Calculated properties

When NaBr (Fm-3m) is measured, the Debye temperature is 224 K (NaCl structure, from elastic constants, near 0 K). According to r2SCANh, rock-salt NaBr (space group Fm-3m) has a Debye temperature (ΘD) of 226 K. According to r2SCAN meta-GGA, Y4Mg3Bi (space group R-3m) has an interband imaginary permittivity ε″ at 0.5 eV of 13, an interband imaginary permittivity ε″ at 0.75 eV of 30, an interband imaginary permittivity ε″ at 1 eV of 40, an interband imaginary permittivity ε″ at 1.25 eV of 32, an interband imaginary permittivity ε″ at 1.5 eV of 30 and an interband imaginary permittivity ε″ at 2 eV of 16. According to r2SCAN+U, BaMn3(BO3)4 (space group R32) has a V/N of 10.4 Å³/atom. According to r2SCAN+rVV10, CsCe2Te6 (space group Amm2) has a net magnetization of 0.07 μB/atom. At the r2SCAN+U level, K5NaCe2(SO4)6 (space group C2/m) shows a 3p orbital population per K atom (occupied states) of 6.0, a normalized first moment of the occupied K 3p projected density of states about the VBM of -13.00 eV, a 5d orbital population per Ce atom (occupied states) of 1.1, a normalized first moment of the occupied Ce 5d projected density of states about the VBM of -5.64 eV, a 4f orbital population per Ce atom (occupied states) of 1.2 and a normalized first moment of the occupied Ce 4f projected density of states about the VBM of -0.20 eV. At the r2SCAN with HSE06 band edges level, Al_Ge in Sr3GeO5 (space group P4/ncc) (remark: further charges may be stable) shows an E_ZPL (electron capture, initial charge 0) of 3.55 eV, a relaxation energy E_rel (electron capture, initial charge 0) of 1.02 eV, a mean energy of the phonons coupled to electron capture by a center of charge 0 of 38 meV, a lower bound on the electron–phonon coupling strength (Huang–Rhys S) for electron capture at defect charge 0 of 27.3, a classical nonradiative multiphonon (NMP) barrier for electron capture in charge state 0 of 1.56 eV and a luminescence peak if a centre of charge 0 captures an electron radiatively of 2.53 eV. At the r2SCAN meta-GGA level, Ca3GeS4 (space group Pmm2) shows a clamped-ion dielectric permittivity ε(∞) of 6.75, an ε_ion of 44.6, an optical index n of 2.60, a refractive index anisotropy (Δn) of 0.353, a reflectance R (hν < Eg) of 0.197 and an electronic polarizability αe of 28.4 Å³ per formula unit. At the HSE06 hybrid DFT level, gamma′-Ni3Al (space group Pm-3m) (+3.6% biaxial strain in the (110) plane) shows a V/N of 11.7 Å³/atom. At the GGA-PBEsol level, La2Ir3CuGa4 (space group P-4m2) (-1% biaxial strain in the (110) plane) shows an electronic DOS in a window of about ±0.2 eV centered on the Fermi energy of 0.712 states/eV per atom and a ⟨σ∥⟩ (tension positive) of -0.698 GPa. At the r2SCAN+U level, MnTiO3 (space group C2/m) shows an elastic constant C46 of -2.6 GPa. According to r2SCAN + spin-orbit coupling, holes in Tl2AlF5 (space group Cmcm) has a thermoelectric power at room temperature and a carrier density of 1e+18 cm⁻³ of 530 uV/K, a thermoelectric power at room temperature and a carrier density of 1e+19 cm⁻³ of 334 uV/K, a thermoelectric power at room temperature and a carrier density of 1e+20 cm⁻³ of 153 uV/K and a thermoelectric power at room temperature and a carrier density of 1e+21 cm⁻³ of 47 uV/K. At the r2SCAN meta-GGA level, Cr3Ga (space group Pm-3n) shows a reflectance at 450 nm of 49 %, a reflectance at 550 nm of 49 %, a reflectance at 633 nm of 47 % and a reflectance at 650 nm of 47 %. At the r2SCAN meta-GGA level, La3Ni6Zn2 (space group Im-3m) shows a Bader partial charge averaged over La sites of 1.09 e, a Bader partial charge averaged over Ni sites of -0.48 e and a Bader partial charge averaged over Zn sites of -0.18 e. At the HSE06 with spin-orbit coupling where it matters, at 300 K level, HgPt2Se2S2 (space group P2/m) (carriers: electrons) shows a conduction-band DOS effective mass from HSE06 of 2.18 m0. At the r2SCAN with HSE06 band edges level, O_i in LiNbO3-type ZnTiO3 (space group R3c) shows an E_ZPL (electron capture, initial charge -1) of 2.54 eV, a relaxation energy E_rel (electron capture, initial charge -1) of 1.34 eV, a mean energy of the phonons coupled to electron capture by a center of charge -1 of 67 meV, a lower bound on the electron–phonon coupling strength (Huang–Rhys S) for electron capture at defect charge -1 of 20.0, a classical nonradiative multiphonon (NMP) barrier for electron capture in charge state -1 of 0.27 eV and a luminescence peak if a centre of charge -1 captures an electron radiatively of 1.19 eV. According to PBE0, V_Ga in beta-Ga2O3 (space group C2/m) (remark: v_Ga can rearrange into a lower defect) has a metastable acceptor ionization energy (0/-1) of 1.76 eV. When Zn2SnO4 (Fd-3m) is measured, the electronic permittivity is 4.13 (film, optical reflectance) and the refractive index is 2. At the HSE06 hybrid DFT level, Zn2SnO4 (space group P4122) shows a clamped-ion dielectric permittivity ε(∞) of 3.81, an optical index n of 1.95, a refractive index anisotropy (Δn) of 0.002, a reflectance R (hν < Eg) of 0.104 and an electronic polarizability αe of 9.35 Å³ per formula unit. At the r2SCAN meta-GGA level, TlAc(SeO3)2 (space group R-3) shows an energy offset between the first and second valence bands of 0.32 eV. At the r2SCAN meta-GGA level, Zr2ON2 (space group P1) shows a convex hull distance ΔE_hull of 6 meV atom⁻¹, a cohesive energy of the solid of 7.16 eV/atom and a ρ of 5.76 g/cc. At the r2SCAN meta-GGA level, La2NiRh4Ge3 (space group P-4m2) shows a La 5d partial density of states at the Fermi level per eV per La atom of 0.51, a La 4f partial density of states at the Fermi level per eV per La atom of 0.072, a Ni 3d partial density of states at the Fermi level per eV per Ni atom of 1.18, a Rh 4d partial density of states at the Fermi level per eV per Rh atom of 0.44, a Ge 4s partial density of states at the Fermi level per eV per Ge atom of 0.038 and a Ge 4p partial density of states at the Fermi level per eV per Ge atom of 0.34. According to r2SCAN meta-GGA, V_Os⁰ in Th7Os3 (space group P63mc) (Os-rich) has a ΔEf without atomic relaxation of 2.10 eV and a total magnetic moment change ΔM of 0.0 μ_B. According to r2SCAN+rVV10, TaNi2Te3 (space group P21/m) has an exfoliation energy of 22.8 meV/Å^2 and an E_exf (no vdW term) of 5.2 meV/Å^2. At the r2SCAN meta-GGA level, RbSrTaO4 (space group P21/m) shows an electron effective mass m* of 0.57 m0. At the r2SCAN+rVV10 level, YPu3Te4 (space group Cmmm) shows a V/N of 30.7 Å³/atom. According to r2SCAN+rVV10, C4H5GdN2O7S (space group P21/c) has an effective mass of holes in the b direction of 1.3 m0 and a mh* (∥ c) of 2.8 m0. According to HSE06 hybrid DFT, ScHfAl4 (space group F-43m) has a lowest zone-center optical phonon frequency (negative if imaginary) of 147.6 cm^-1. At the r2SCAN+rVV10 level, PbCr4Se8 (space group R-3m) shows a ΔHf of -0.69 eV/atom. At the r2SCAN+U level, InGaMo2O8 (space group P-3m1) shows a magnitude of CQ(Ga) of 1.49 MHz, a highest nuclear quadrupole resonance frequency of gallium of 0.747 MHz, an EFG Vzz (Mo) of 1.99 ×10²¹ V/m², an EFG asymmetry parameter η at the Mo site of 0.00, a magnitude of CQ(Mo) of 1.06 MHz and a highest nuclear quadrupole resonance frequency of molybdenum of 0.318 MHz. At the GW (G₀W₀@r2SCAN) level, Cs2S2 (space group Immm) shows a calculated band gap Eg of 3.93 eV. According to r2SCAN meta-GGA, Cu_Ge⁰ in CuAlGe (space group F-43m) (simulation box of 24 atoms) has a mean radial displacement of the defect's first coordination shell (positive outward) of 0.031 angstrom and a maximum host-atom displacement Δr_max of 0.106 angstrom. According to GGA-PBEsol, VZnAlGa (space group I-4m2) (superlattice with 1/1 periodicity) has an electronic DOS in a window of about ±0.4 eV centered on the Fermi energy of 0.596 states/eV per atom. According to r2SCAN meta-GGA, Mn2Si (space group I4/mmm) has an absorption cross section per unit volume of a small sphere in water from 400 to 700 nm of 11 μm²/μm³ and an absorption cross section per unit volume of a small sphere in water from 700 to 1350 nm of 3.3 μm²/μm³.